DFT results

Task: estimate the PBEsol result for zinc-blende SeZn in F-43m ((111) plane strained biaxially by -2%).
Answer: atomic volume 21.7 Å³/atom
As measured, unstrained SeZn (F-43m) has a volume of 22.55 Å³/atom (diffraction).

Q: What does r²SCAN+rVV10 give for AlBaFeSe4 in P1?
A: The total magnetic moment per atom is 0.00 μ_B/atom.

Q: What does PBEsol give for BaNbO6Ta in P63?
A: The formation energy per atom is -2.99 eV per atom.

Q: What does Boltzmann transport with scattering in proportion to the density of states (r²SCAN's bands fitted to HSE06's, with spin-orbit coupling) give for HNa in P63/mmc (temperature: 600, bands: hse06, doping: 20)?
A: The S (n-type, 10²⁰ cm⁻³, 600 K, τ ∝ 1/DOS) is -166 uV/K and the thermoelectric power for 10²⁰ holes/cm³ at 600 K in the DOS scattering model is 340 uV/K.

Task: estimate the r2SCAN result for AsGaPt2Zr2 in I-42d.
Answer: formation energy per atom -1.13 eV per atom

Q: What does r2SCAN give for F2K2O5P2 in C2/c?
A: The ε_∞ is 2.15.

Q: What does r²SCAN+rVV10 give for CuHfSi2 in P4/nmm?
A: The solar absorptance of a flat surface is 44 %, the LSPR quality factor −ε′/ε″ (λ = 633 nm) is 0.00 and the R at 633 nm is 56 %.

Task: estimate the r²SCAN+rVV10 result for FeH2MgO4 in P1.
Answer: calculated minimum direct band gap 1.63 eV

Task: estimate the r²SCAN+rVV10 result for Br4HgK2 in Fd-3m.
Answer: formation energy per atom -1.31 eV per atom
Experiment gives Br4HgK2 (phase not stated) a formation enthalpy of -963.6 kJ/mol.

Task: estimate the r²SCAN+D3 result for INZr in R-3m.
Answer: formation energy per atom -1.64 eV per atom

Task: estimate the HSEsol result for AgNaTe4Tm2 in C2/m (remark: 4f levels left out).
Answer: calculated minimum direct band gap 1.63 eV

Q: What does PBEsol give for Al2NiRh in P4/mmm?
A: The mass per unit volume is 7.119 g cm⁻³, the mean nearest-neighbour (NN) spacing is 2.537 Å, the average nearest-neighbor distance around Ni (CN = 8) is 2.537 Å and the average nearest-neighbor distance around Rh (CN = 8) is 2.537 Å.